compound	symmetry	case	theory	remark	result	experiment
ErFeO₃ orthoferrite	-	-	HSEsol	-	lattice constant a 5.521 Å; lattice constant b 7.502 Å; lattice constant c 5.180 Å	a = 5.593, b = 7.602, c = 5.269 Å (295 K, powder XRD, on the paper's own axes)
TiTa2Sb	P42/mmc	-	SevenNet-0 (machine-learned potential)	-	bulk modulus 188 GPa	-
RbBe2MoF8	R-3	-	r²SCAN+U	-	volume 14.0 Å³ per atom	-
MnP-type palladium monogermanide	Pnma	-	BEEF-vdW	-	density of states within about 0.2 eV of the Fermi level 0.282 states/eV per atom	-
Cl₁₂Cu₅Sb	C2/m	-	r²SCAN+rVV10	-	formation energy -0.81 eV per atom	-
Sc₅SnTe₅	C2/m	-	r²SCAN+rVV10	-	density 5.44 g/cm³; energy above competing phases 20 meV/atom; cohesive energy 4.64 eV/atom; states at Fermi level 0.27 per eV per atom	-
AlAs₄Ga₅P₂	R3	+3.6% strain along the [1-100] axis, no transverse cell relaxation	GFN1-xTB (tight binding)	-	lowest optical phonon at the zone centre (negative if imaginary) 56.26 cm⁻¹	-
Ba2InO3F	P4/nmm	-	r2SCAN	-	electron Frohlich coupling 2.56; electron polaron binding 118 meV; electron polaron mass 0.66 m_e; hole Frohlich coupling 4.47; hole polaron binding 213 meV; mean longitudinal polar phonon 44 meV	-
BaMgTl	P4/nmm	-	r2SCAN	-	electrons per atom (filled shells, Ba 5p) 6.0; band centre from the Fermi level (filled shells, Ba 5p) -14.16 eV; electrons per atom (filled shells, Tl 6s) 1.7; band centre from the Fermi level (filled shells, Tl 6s) -6.55 eV; electrons per atom (filled shells, Tl 6p) 3.5; band centre from the Fermi level (filled shells, Tl 6p) -1.19 eV	-
a-P₀.₆Al₀.₄O₂.₁/GaN	-	-	r²SCAN with hybrid band edges	a learned potential made the glass; this method failed a lab check: barrier for electrons	electron barrier 3.724 eV	-
Ac₄FeGa₃O₁₂	R-3c	-	r²SCAN+U	-	formation energy -3.00 eV per atom	-
Bi₄SbY₅	Immm	-	r²SCAN+rVV10	-	shear modulus 37.9 GPa; Young's modulus 94.3 GPa; Poisson ratio 0.24; density 7.56 g/cm³; hydrostatic bulk modulus 61.5 GPa; universal anisotropy index 1.1	-
Hf2Zr7	P-62m	Ti substituting for Zr (11-fold site), 1 in 21	PBEsol	-	substitution energy 0.13 eV	-
Sc8Se3S4	C2/m	-	r2SCAN	-	absorption of a small sphere in water (400 to 700 nm) 41 μm²/μm³; absorption of a small sphere in water (700 to 1350 nm) 6.9 μm²/μm³	-
NaNdO₂	I4₁/amd	at T = 600 K	r2SCAN	-	median free path (heat carriers) 17 nm; median speed (heat carriers) 2.9 km/s; median lifetime (heat carriers) 5.5 ps	-
strontium pyroantimonate weberite	-	-	GW (G₀W₀@r²SCAN)	-	calculated smallest direct gap 4.203 eV	-
AlCGd₃	Pm-3m	-	r2SCAN	-	rms displacement along one axis at 0 K (Gd) 0.037 Å; rms displacement along one axis at 0 K (Al) 0.061 Å; rms displacement along one axis at 0 K (C) 0.062 Å	-
tetragonal lanthanum oxychloride	-	n-type conduction	HSE06 + SOC	-	Seebeck coefficient at 300 K (doping 1e+18 per cm³) -425 μV/K; Seebeck coefficient at 300 K (doping 1e+19 per cm³) -233 μV/K; Seebeck coefficient at 300 K (doping 1e+20 per cm³) -82 μV/K	-
MnS₃TiTl	Cmcm	-	r2SCAN	-	volume 21.0 Å³ per atom	-
LuTiTaO6	P21/c	-	r²SCANh	-	formation energy -3.49 eV per atom	-
AlInS₂Se	Cmc2₁	-	r²SCAN+rVV10	-	mean electron effective mass 0.33 electron masses	-
LaNNiZn	P4/nmm	-	r2SCAN	-	quadrupole coupling size (Ni) 4.96 MHz; highest NQR line (Ni) 2.48 MHz; field gradient Vzz (Zn) 2.50 ×10²¹ V/m²; field gradient's asymmetry (Zn) 0.00; quadrupole coupling size (Zn) 7.37 MHz; highest NQR line (Zn) 2.21 MHz	-
BiNb₃O₂₄P₆	R3	-	r²SCAN shifted to the HSE06 gap	-	refractive index at long wavelengths 1.82; electronic permittivity 3.33; refractive index at 589 nm 1.88; birefringence at long wavelengths 0.014; birefringence at 589 nm 0.016; Abbe number 21	-
Br₆MnV₂	C2/m	-	r²SCAN+U+rVV10 shifted to the HSE06 gap	-	refractive index at 589 nm (at 27° from a) 1.97; refractive index at 589 nm (along b) 2.05; refractive index at 589 nm (at 43° from c) 2.05	-